DFT results

rubidium terbium telluride (RbTbTe₂) (#166) by DFT-HSE06 (remark: 4f levels left out) → computed bandgap energy 1.93 eV
NiB4 (R-3m), +0.8% biaxial strain in the (0001) plane by DFT-HSE06 → computed bandgap energy 0.00 eV
strontium magnesium tin selenide (SrMgSnSe₄) (#43) by DFT-HSE06 → computed bandgap energy 2.85 eV; vs expt.: SrMgSnSe4 (orthorhombic): band gap 1.8 eV
Po₃Bi₂, 2D form, 180°-twisted bilayer with Po directly above non-interfacial Po by HSEsol → computed bandgap energy 0.39 eV
Ag₂In intermetallic (#63), under biaxial strain of +1.5% in the (001) plane, other dimensions fixed by v2-sregTM → computed bandgap energy 0.00 eV
Gd₂Y₂O₄TeF₂ (#139) by DFT-HSE06 → computed bandgap energy 1.65 eV
europium bismuth niobium oxide (Eu₂BiNbO₆) (#12) by DFT-r2SCAN → computed bandgap energy 0.06 eV
NaCaBr2Cl (Cmcm) by DFT-HSE06 → computed bandgap energy 5.55 eV
copper zinc indium sulfide (CuZn₃InS₅) (#1) by DFT-r2SCAN → computed bandgap energy 1.31 eV
magnesium bismuth oxide (MgBi₂O₄) (#12), cell parameters taken from CdBi₂O₄ by HISS → computed bandgap energy 3.16 eV
Ag₃Sn₂Si₃P₆ (#217) by HSEsol → computed bandgap energy 0.39 eV
InGa₄Al intermetallic (#12), (100)-oriented surface, 6.8 Å thin film by DFT-HSE06 → computed bandgap energy 0.00 eV
TlMgTiCl6 (Cc) by DFT-HSE06 → computed bandgap energy 2.67 eV
lead tin sulfide (PbSn₂S₃) (#164), (11-20)-oriented surface, 8.2 Å thin film by DFT-PBEsol → computed bandgap energy 0.85 eV
Li6Mn2ON2S (Pc) by DFT-HSE06 → computed bandgap energy 1.43 eV
ScCu₂AgGa₂ intermetallic (#164) by DFT-r2SCAN → computed bandgap energy 0.00 eV
ZrTiSe₂Te₂ (#156), uniaxial strain ε = +0.5% along [11-20] by HSE06+D3(BJ) → computed bandgap energy 0.00 eV
Nb₂Cr₃Co intermetallic (#166) by HSE03 → computed bandgap energy 0.00 eV
C₂₆H₂₆N₂O₃S (#1) by DFT-HSE06 → computed bandgap energy 2.24 eV
sodium lithium arsenide (NaLi₂As) (#225), cell parameters taken from NaLi₂Sb by DFT-HSE06 → computed bandgap energy 1.36 eV
yttrium scandium gallium nitride (YSc₂Ga₂N₅) (#139), cell parameters taken from YSc₂In₂N₅ by optB86b-vdW → computed bandgap energy 0.00 eV
KMgSbCl₆ (#149) by DFT-HSE06 → computed bandgap energy 4.29 eV
barium iron hydride (Ba₂FeH₆) (#225) by PBE0 → computed bandgap energy 3.77 eV
magnesium cadmium zinc telluride (Mg₂CdZnTe₄) (#8), uniaxial strain ε = -1.5% along [001] by evGW0@r2SCAN → computed bandgap energy 2.75 eV
LaCr₂Si₂C (#123), uniaxial strain ε = -0.5% along [001] by r2SCAN+rVV10 → computed bandgap energy 0.00 eV
NiAs-type TiTe (P63/mmc) by GW (G0W0 from PBEsol) → computed bandgap energy 0.00 eV
ordered InAs₀.₂₅P₀.₇₅ (#38) by DD-RSH-CAM with spin-orbit coupling → computed bandgap energy 1.08 eV
LiBaAgSiTe4 (I-4) by HSE06+D3 → computed bandgap energy 0.76 eV
α-AgAlO₂ by GW (G0W0 from r2SCAN) → computed bandgap energy 2.95 eV; vs expt.: band gap 3.2 eV (3-layer polytype, powder, diffuse reflectance)
copper indium gallium telluride (Cu₂InGaTe₄) (#82) by DD-r2SCANH with spin-orbit coupling → computed bandgap energy 0.84 eV; vs expt.: Cu2InGaTe4 (alloy, I-42d): band gap 1.27 eV (film, optical absorption)
cesium lanthanum plutonium telluride (Cs₃La₂PuTe₆) (#12) by DFT-HSE06 → computed bandgap energy 1.92 eV
W2N (P63/mmc) by DFT-HSE06 → computed bandgap energy 0.00 eV